Simulation summary

formula & symmetry & system & method & remark & calculated band-gap energy [eV] & lab value \\
\hline
Cd5S4Se & Cm & +4.5% uniaxial strain along [010] & optB88-vdW & - & 0.69 & - \\
Na8SrZnW2N8 & C2 & - & an optimally tuned hybrid with spin-orbit coupling & - & 3.21 & - \\
HgIn4P4S & R3m & - & HSE & - & 1.17 & - \\
Ca2BiIrO8 & Cmmm & - & HSE & - & 1.24 & - \\
C₅H₅BO₄ & P2₁/c & -2.4% biaxial strain in the (001) plane & HSE06+D3(BJ) & - & 3.54 & - \\
HfZr₂Cu & P4/mmm & +1.6% biaxial strain in the (001) plane & r2SCAN+SOC & - & 0.00 & - \\
CuRhS2 & P-3m1 & - & rMS-RPBEl & - & 0.16 & - \\
TlPb₂BrF₄ & P4/mmm & - & HSE & - & 3.81 & - \\
Ag₂Sc₂USe₆ & C2/m & - & HSE & - & 2.09 & - \\
germanium ditelluride (GeTe₂) & P2₁/c & - & r2SCAN+D3(BJ) & - & 0.22 & GeTe2 (phase not stated): optical gap = 0.7 eV (film, crystallised by annealing at 200 C, 100 nm thick, Tauc plot) \\
Li2UI6 & P-31m & - & r2SCAN+rVV10 & - & 0.96 & - \\
wolframite-type NiMoO4 & P2/c & - & PBEsol+DMFT & not the ground state & 2.70 & band gap = 1.7 eV (polycrystal, 295 K, optical reflectance edge) \\
Mg₂CdSc₆In₃ & C2/m & - & LAK & - & 0.00 & - \\
Ga₂Al₄P₃Sb₃ & Pmm2 & - & MS2 & - & 0.84 & - \\
Nb₂MoZn₆ & P6₃/mmc & - & r²SCAN & - & 0.00 & - \\
Ag₃F₄ & R-3m & - & HSE & - & 0.00 & - \\